[measured] TbFe2Si2 (ThCr2Si2 type, I4/mmm, Z = 2): unit cell volume = 153 Å³
[measured] Ca (γ cI2, Im-3m, 2 atoms per cell): unit cell volume = 89.73 Å³
[measured] CrSi (cubic B20, P213, Z = 4, X-ray diffraction): unit cell volume = 99.19 Å³
[measured] Mg2Al4Si5O18 (Cccm, 116 atoms per cell, diffraction): unit cell volume = 1550 Å³
[measured] K2Ni2(SO4)3 (langbeinite, P213, Z = 4): unit cell volume = 952.2 Å³
[measured] As3Pb5ClO12 (P63/m, Z = 2, diffraction): unit cell volume = 674.7 Å³
[measured] Ba5Al5Sn (P-6m2, 11 atoms per cell, diffraction): unit cell volume = 351.6 Å³
[measured] FeAgS2 (I-42d, 16 atoms per cell, diffraction): unit cell volume = 330 Å³
[measured] YCd3 (Fm-3m, Z = 4, diffraction): unit cell volume = 407.2 Å³
[measured] KAuBr4 (P21/c, Z = 4, 293 K, diffraction): unit cell volume = 763 Å³
[measured] BaPdI4O12 (P1, Z = 1, 293 K, diffraction): unit cell volume = 298.8 Å³
[measured] K2Ca(CO3)2 (bütschliite, R-3m, hexagonal axes, 33 atoms per cell): unit cell volume = 455.5 Å³
[measured] GaN (P63mc, 4 atoms per cell, 300 K): unit cell volume = 45.24 Å³
[measured] NdS (Fm-3m, Z = 4, diffraction): unit cell volume = 183.3 Å³
[measured] C8H12O3 (P-1, 46 atoms per cell, 200 K, diffraction): unit cell volume = 407.2 Å³
[measured] Zr5Sb3Zn (Hf5Sn3Cu type, P63/mcm, 18 atoms per cell): unit cell volume = 368.9 Å³